| compound | symmetry | case | method | remark | result | observed |
|---|---|---|---|---|---|---|
| Cu$_3$La$_2$Si$_3$ | Amm2 | - | r²SCAN | - | electrons per atom (filled shells, La 5d) 2.3; band centre from the Fermi level (filled shells, La 5d) -2.61 eV; electrons per atom (filled shells, La 4f) 0.2; band centre from the Fermi level (filled shells, La 4f) -1.91 eV; electrons per atom (filled shells, Cu 3d) 9.7; band centre from the Fermi level (filled shells, Cu 3d) -3.47 eV | - |
| Ga$_2$RuLa$_8$ | C2/m | - | r²SCAN | - | volume 30 Å³ per atom | - |
| Sn$_2$Nb$_4$C | Pbam | - | r²SCAN | - | theoretical band gap 0.0 eV | - |
| SiO2 | P61 | - | DD-r2SCANH | - | theoretical band gap 10.9 eV | SiO2 (phase not stated): band gap = 9.0 eV (300 K) |
| Sr$_3$Ba$_4$IClF$_{12}$ | P$\bar{6}$ | - | DD-r2SCANH with spin-orbit coupling | - | theoretical band gap 8.1 eV | - |
| C15 W$_2$Zr (110) | - | top layer half a layer of W, then ZrW | r²SCAN | - | surface energy 3.2 J/m² | - |
| α-AlF$_3$ | R$\bar{3}$c | - | r²SCAN | - | density 3.25 g/cm³; energy above competing phases -3852 meV/atom; cohesive energy 5.42 eV/atom | density = 3.1 g/cm³ (trigonal), cohesive energy = 2067.5 kJ/mol, or 5.3571 eV per atom (298 K, enthalpy of atomisation at 298.15 K) |
| amorphous Sn–Al–In–O (26.1 at.% Sn, 5.9 at.% Al, 2.8 at.% In and 65.2 at.% O) | - | - | r2SCAN+rVV10 | a learned potential made the glass | harmonic heat capacity (500 K) 0.476 J/(g K); harmonic heat capacity (600 K) 0.494 J/(g K) | - |
| ZnPt$_2$Ni | Pmmm | - | r²SCAN | - | states at the Fermi level 0.41 per eV per atom | - |
| BaHgSe2 | Amm2 | +2% uniaxial strain along [100], other dimensions held | r²SCAN | - | mean distance to the nearest neighbour 2.750 Å; shortest distance from Se to its first shell of neighbours 2.481 Å; longest distance from Se to its first shell of neighbours 2.667 Å | - |
| NpPbBa$_2$O$_6$ | C2/m | - | r2SCAN+U | - | net moment 0.0 μB per atom | - |
| anatase (TiO$_2$) | - | under uniaxial strain of -0.75% in the [100] direction | DD-PBE0 | - | theoretical smallest direct gap 3.954 eV | unstrained TiO2 (anatase, I41/amd): smallest direct gap = 3.98 eV (experiment quoted from earlier work) |
| CaBaSiO$_4$ | P2$_1$/m | - | r²SCAN | - | energy of formation -3.3 eV per atom | - |
| AgPt$_2$B | P$\bar{3}$m1 | - | r²SCAN | - | lowest optical phonon at the zone centre (negative if imaginary) 95.62 cm⁻¹ | - |
| β-AlGaO3/β-Al0.25Ga1.75O3 on β-Al1.25Ga0.75O3(001) | - | - | a dielectric-dependent hybrid with spin–orbit coupling | - | electron barrier from the first layer into the second -0.807 eV; theoretical first layer's gap 6.410 eV; theoretical second layer's gap 5.494 eV | - |
| Nb$_2$CrTe$_2$Se$_4$ | P1 | - | r2SCAN+rVV10 | - | band centre from the Fermi level (filled shells, Te 5p) -2.71 eV; electrons per atom (filled shells, Se 4p) 4.3; band centre from the Fermi level (filled shells, Se 4p) -2.81 eV | - |